Q: What does r2SCAN give for AlAsGaP [R3m]?
A: The bulk modulus B is 81 GPa.

Q: What does r2SCAN give for TaBO4 [I41/amd]?
A: The bulk modulus B is 300 GPa.

Task: estimate the r2SCAN result for GeSiV6 [Pm-3].
Answer: bulk modulus B 201 GPa

Q: What does r2SCAN give for As2Se2Te [C2/m]?
A: The bulk modulus B is 18 GPa.

Task: estimate the r2SCAN result for CdS2Zn [Pna21].
Answer: bulk modulus B 69 GPa

Task: estimate the r2SCAN result for Li2Ag5Cd5 [C2/m].
Answer: bulk modulus B 70 GPa

Q: What does r2SCAN give for RhSiU [Pnma]?
A: The bulk modulus B is 128 GPa.

Task: estimate the revTPSS result for C15 ZrFe2 [Fd-3m].
Answer: bulk modulus B 167 GPa
In the lab, it shows a bulk modulus of 148.2 GPa.

Task: estimate the PET-OMAD-S (machine-learned potential) result for Ag2GeMgS2Se2 [Fmm2].
Answer: bulk modulus B 57 GPa

Task: estimate the r2SCAN result for Ca6FNSi2 [Fm-3m].
Answer: bulk modulus B 56 GPa

Q: What does r2SCAN give for Ba6In5N [R-3c]?
A: The bulk modulus B is 28 GPa.

Task: estimate the r2SCAN result for Fe5Si3 [Pbam].
Answer: bulk modulus B 157 GPa
Experiment gives Fe5Si3 (P63/mcm) a bulk modulus of 172 GPa (Synchrotron XRD to 96 GPa).